{"formula": "Sc4RhPdGa2", "sg": "R-3m, No. 166", "xc": "r2SCAN", "interband part of Im ε(ω) at a photon energy of 3 eV": 12, "interband part of Im ε(ω) at a photon energy of 5 eV": 12}
{"formula": "Ce3ReN6", "sg": "Cmc21, No. 36", "xc": "HSE06", "calculated band gap in one spin channel [eV]": 2.74}
{"formula": "CaV2O(PO4)2", "sg": "Pnma", "xc": "r2SCAN+U shifted to the HSE06 gap", "calculated offset of the absorption onset above the band gap [eV]": 0.45, "absorption threshold for vertical transitions at α = 10 μm⁻¹ [eV]": 4.68, "coefficient of direct absorption for 589 nm light [per μm]": 0.00, "theoretical maximum power conversion efficiency of a 0.5 μm thick solar cell from direct absorption [%]": 6.8}
{"formula": "AgScS2", "sg": "R-3m", "xc": "r2SCAN", "crystallographic density D_x [g/cm^3]": 3.92}
{"formula": "SrAgVTe3", "sg": "P21/m, No. 11", "case": "(010) surface plane, 4.2 Å slab", "xc": "HSE06", "remark": "doubtful", "calculated E_g [eV]": 1.05}
{"formula": "MgAl(HPO4)(PO4)·2H2O", "sg": "P21, No. 4", "xc": "r2SCAN", "vibrational Helmholtz energy A_vib at 50 K [meV atom⁻¹]": 151, "vibrational Helmholtz energy A_vib at 100 K [meV atom⁻¹]": 150, "vibrational Helmholtz energy A_vib at 200 K [meV atom⁻¹]": 144, "vibrational Helmholtz energy A_vib at 298 K [meV atom⁻¹]": 133, "vibrational Helmholtz energy A_vib at 600 K [meV atom⁻¹]": 72, "vibrational Helmholtz energy A_vib at 1000 K [meV atom⁻¹]": -54}
{"formula": "CeY3Pa4C8", "sg": "R-3m, No. 166", "xc": "HSE06", "cell volume per atom [Å^3/atom]": 16.5}
{"formula": "zirconium hafnium oxide glass (Hf/(Zr+Hf) = 0.43)", "xc": "r2SCAN+rVV10", "remark": "a learned potential made the glass", "dens. [g/cm^3]": 7.271, "elastic modulus [GPa]": 142.158, "average coordination number of the cations": 6.560, "mean nearest-neighbour bond distance [Å]": 2.127, "formation energy per atom (E_form) [eV/atom]": -3.683}
{"formula": "Na3Pd", "sg": "I4/mmm, No. 139", "xc": "HSE06", "lowest optical phonon frequency at Γ (imaginary shown as negative) [cm-1]": 71.63}
{"formula": "IrGe2", "sg": "Fm-3m, No. 225", "xc": "HISS+SOC", "calculated E_g [eV]": 0.00}
{"formula": "KO₁₃P₄Ta", "sg": "P2₁2₁2₁", "case": "K-site Tm", "xc": "HSE06", "remark": "further charges may be stable; 4f levels left out", "(2+/+) charge transition level above the VBM [eV]": 4.52, "(2+/+) charge transition level below the CBM [eV]": 0.91}
{"formula": "GaAlO3", "sg": "Pna21, No. 33", "case": "point defect V_Al, at (0.19, 0.16, 0.41), Wyckoff 4a", "xc": "r2SCAN with HSE06 band edges", "(2-/3-) charge transition level above the VBM [eV]": 3.12, "(2-/3-) charge transition level below the CBM [eV]": 2.16}
{"formula": "MgGa2SnAs4", "sg": "I-42m, No. 121", "case": "point defect V_As, at the allowed chemical potentials that minimize its formation energy", "xc": "r2SCAN+rVV10 with HSE06 band edges", "formation energy (E_F = E_g/2) [eV]": 2.01}
{"formula": "PbFCl-type BaHBr(001) with a rhombohedral Bi(01-15) overlayer", "xc": "r2SCAN+rVV10", "closest atomic contact across the interface [Å]": 3.64, "interfacial dipole [eV]": -0.26}
{"formula": "Ni6PtGe", "sg": "Fm-3m, No. 225", "xc": "r2SCAN", "site magnetic moment (max.) [μ_B]": 0.62, "saturation magnetization [T]": 0.46, "magnitude of the spin polarization at the Fermi level [%]": 33, "FM stabilisation energy against the most favourable competing order [meV per magnetic atom]": 37}
{"formula": "FeRu3Ir4", "sg": "C2/m", "xc": "r2SCAN", "N(E_F) with SOC [per eV per atom]": 0.89, "cohesive energy with SOC [eV/atom]": 6.08}
{"formula": "GaAs/AlAs on In0.125Al0.875As(001)", "measured": "the interface of AlAs with GaAs: valence band offset 0.4 eV (in size, (110) face, GaAs grown on AlAs at 580 C, XPS); the interface of GaAs with AlAs: conduction band offset 0.29 eV (AlAs's edge is the higher, 300 K)", "xc": "HSE06+SOC", "conduction band offset ΔE_c (positive if lower in GaAs) [eV]": 0.173, "valence band offset ΔE_v (positive if lower in AlAs) [eV]": 0.602, "calculated E_g(GaAs) [eV]": 1.14, "calculated E_g(AlAs) [eV]": 1.91}
{"formula": "Cs3AcNb2O8", "sg": "P-3m1, No. 164", "xc": "r2SCAN", "cell volume per atom [Å^3/atom]": 22.3}
{"formula": "RbAcTe4", "sg": "P4/nbm, No. 125", "xc": "r2SCAN+rVV10", "formation energy relative to the convex hull [meV atom⁻¹]": 11, "cohesive energy [eV/atom]": 3.65, "crystallographic density D_x [g/cm^3]": 5.86, "energy of formation including the spin-orbit interaction [eV/atom]": -1.194}
{"formula": "chalcopyrite magnesium silicon nitride", "case": "uniaxial [110] strain of +3%", "measured": "unstrained MgSiN2 (wurtzite-derived orthorhombic, Pna21): highest zone-centre phonon 1026 cm⁻¹ (powder, Raman)", "xc": "r2SCAN", "remark": "without LO-TO splitting", "maximum zone-center phonon frequency (no LO-TO splitting) [cm-1]": 882}
{"formula": "RbNbWO6", "sg": "Imma, No. 74", "xc": "r2SCAN", "main component V_zz of the EFG tensor at Rb [×10²¹ V/m²]": 0.135, "electric field gradient asymmetry η at the rubidium nucleus": 0.48, "size of the Rb NMR quadrupolar coupling C_Q [MHz]": 0.437, "max. NQR freq. (Rb) [MHz]": 0.227, "main component V_zz of the EFG tensor at Nb [×10²¹ V/m²]": -5.64, "electric field gradient asymmetry η at the niobium nucleus": 0.45}
{"formula": "Ti4AuZnC2", "sg": "P-6m2", "xc": "r2SCAN", "C11 [GPa]": 287, "C12 [GPa]": 99.7, "C13 [GPa]": 75.7, "C33 [GPa]": 269, "C44 [GPa]": 60.2}
{"formula": "ordered IrSbTe0.25S0.75", "sg": "R3, No. 146", "case": "in the unit cell of Ir4Bi4TeS3", "xc": "MS-B86bl", "harmonic average of the effective mass of holes over crystal directions [m0]": 0.446, "median optical transition energy [eV]": 3.259}
{"formula": "VReS4", "sg": "Pmma, No. 51", "xc": "r2SCAN+rVV10", "bulk modulus B_0 [GPa]": 57}
{"formula": "SrMg2As2", "sg": "P-3m1, No. 164", "case": "point defect As_i, at the allowed chemical potentials that minimize its formation energy", "xc": "r2SCAN+rVV10 with HSE06 band edges", "remark": "further charges may be stable", "formation energy (E_F = E_g/2) [eV]": 2.84}
{"formula": "Mg2CdSeS2", "sg": "Cmc21, No. 36", "case": "point defect N_S", "xc": "r2SCAN+rVV10 with HSE06 band edges", "emission bandwidth at 300 K for electron capture by a center of charge 0 [eV]": 0.41}
{"formula": "Pb2CdSe3", "sg": "P-3m1, No. 164", "case": "(10-10) surface plane, 3.6 Å slab", "xc": "mBEEF", "remark": "doubtful: it includes the strain energy of another functional's geometry", "specific surface energy [J m-2]": 0.32}
{"formula": "TiIr4Ge3", "sg": "I4/mmm", "xc": "rev-vdW-DF2", "electronic DOS in a window of about ±0.2 eV centered on the Fermi energy [states/eV per atom]": 0.895}
{"formula": "Sc2CoPtC", "sg": "P4/mmm", "xc": "r2SCAN", "main component V_zz of the EFG tensor at Sc [×10²¹ V/m²]": -7.16, "electric field gradient asymmetry η at the scandium nucleus": 0.10, "size of the Sc NMR quadrupolar coupling C_Q [MHz]": 38.1, "max. NQR freq. (Sc) [MHz]": 8.16, "main component V_zz of the EFG tensor at Co [×10²¹ V/m²]": -13.0, "electric field gradient asymmetry η at the cobalt nucleus": 0.00}
{"formula": "Pd8InGa2", "sg": "Immm, No. 71", "case": "(001) surface plane, 6.1 Å slab", "xc": "HSE06", "calculated E_g [eV]": 0.00}
{"formula": "Ti2Zn3Al3", "sg": "Pmmm, No. 47", "xc": "r2SCAN", "bulk modulus B_0 [GPa]": 116}
{"formula": "Sr3Pt7In2", "sg": "R-3m", "xc": "r2SCAN", "mean Bader charge on strontium atoms [e]": 1.40, "mean Bader charge on platinum atoms [e]": -0.77, "mean Bader charge on indium atoms [e]": 0.61}